CuSnO2 in P4mm, sheet, 2 layers / LDA / cleavage energy: 0.2 J/m2
metaboric acid (HBO$_2$) in R3 / PBEsol / volume: 7 Å³/atom; vs measured: HBO2 (P21/c): volume = 8.79 Å³/atom (183 K, diffraction)
As$_2$Sn$_2$Sr in R$\bar{3}$m / r2SCAN / density: 5.62 g/cm³ / energy above competing phases: -26 meV/atom / cohesive energy: 3.44 eV/atom / states at Fermi level: 0.01 per eV per atom
Mg$_2$O$_6$SbSc in R3 / LDA / density: 4.85 g/cm³
Ag2MoCl4 in P4/mcc / r2SCAN+U+rVV10 / formation energy: -0.7 eV/atom
P$_2$Rb$_2$S$_6$ in Immm / r2SCAN+rVV10 / density: 2.65 g/cm³ / energy above competing phases: -69 meV/atom / cohesive energy: 3.54 eV/atom
wurtzite zinc monoxide / PBEsol on HSE06 bands + SOC / electron mobility at 300 K (mean over directions): 312.7 cm²/(V s) / electron mobility at 300 K (in the basal plane): 336.4 cm²/(V s) / electron mobility at 300 K (along c): 265.4 cm²/(V s) / electron mobility at 300 K (in the strained plane, on average): 336.4 cm²/(V s) / electron mobility at 300 K (normal to the strained plane): 265.4 cm²/(V s); vs measured: electron mobility = 200 cm²/(V s) (adamantine, 300 K, Hall mobility), electron mobility = 150 cm²/(V s) (hexagonal, single crystal, 9.3e+16 carriers per cm³, in the basal plane, Hall mobility, hydrothermal, n-type), electron mobility = 167 cm²/(V s) (hexagonal, single crystal, 9.3e+16 carriers per cm³, along c, Hall mobility, hydrothermal, n-type)
delafossite copper aluminum dioxide in R$\bar{3}$m / PBEsol (remark: without LO-TO splitting) / highest zone-center phonon frequency: 756 cm-1; vs measured: highest zone-centre phonon = 767.2 cm⁻¹ (rhombohedral delafossite, Raman spectroscopy)
beryllium monoxide (BeO) in P4$_2$/mnm / HSE06@PBE / calculated band gap: 9.0 eV; vs measured: BeO (P63mc): band gap = 10.5 eV
CrVO4-type titanium(III) orthophosphate / r2SCAN+rVV10 / net magnetic moment: 0.0 μB/atom
CuAu-ordered copper aluminum selenide / HSE06+D3 / net magnetic moment: 0.0 μB/atom
HgMgSe$_2$ in P$\bar{4}$m2, on the lattice of MgCdSe2 / PBEsol / bulk modulus: 52 GPa
IrMnRh in P4mm / r2SCAN / volume: 14 Å³/atom
F$_{12}$P$_2$Se$_3$Tl$_2$ in P$\bar{1}$ / r2SCAN+rVV10 / formation energy: -2.3 eV/atom
CaLaInBr6 in P-6 / r2SCAN / electronic permittivity: 4.47 / lowest optical vibration: 17 cm⁻¹ / top vibration frequency: 205 cm⁻¹
rubidium germanium triiodide (RbGeI$_3$) in R3c / r2SCAN+rVV10 with independent particles and HSE06's gap / electronic permittivity by independent particles: 6.65 / spread of the onset of absorption between polarisations: 0.14 eV / absorption coefficient at 589 nm: 10.29 per μm
LiNdS2 in R-3m / r2SCAN / shear modulus: 25 GPa / Young's modulus: 63 GPa
W3O6(BO3)2 in Cm / r2SCAN / density: 5.47 g/cm³ / energy above competing phases: 40 meV/atom / cohesive energy: 6.48 eV/atom
Ga$_8$Pt$_3$U$_3$ in Immm / PBEsol / volume: 18 Å³/atom
rhombohedral potassium metaniobate in R3m / HSE06@PBE / calculated smallest direct gap: 4.826 eV
KPb3SbTe5 in C2/m / r2SCAN / electronic permittivity: 17.48
lutetium sesquitelluride (Lu$_2$Te$_3$) in Fddd / HSE06 / calculated band gap: 1.1 eV
Zr2Ag in I4/mmm / PBEsol / volume: 21 Å³/atom; vs measured: volume = 21.08 Å³/atom (diffraction)
Rb5K5Cd3O8 in Cm / r2SCAN / density: 4.14 g/cm³ / energy above competing phases: 41 meV/atom / cohesive energy: 2.82 eV/atom